Computed values

CuS2Sc (R-3m, No. 166), temperature: 300 by PET-MAD, anharmonic (SCPH), at 300 K, on a structure that the potential relaxed and DFT didn't => volume at 300 K by SCPH in a learned potential 21.89 Å³ per atom; vs experiment: CuS2Sc (P3m1): volume = 18.40 Å³/atom (diffraction)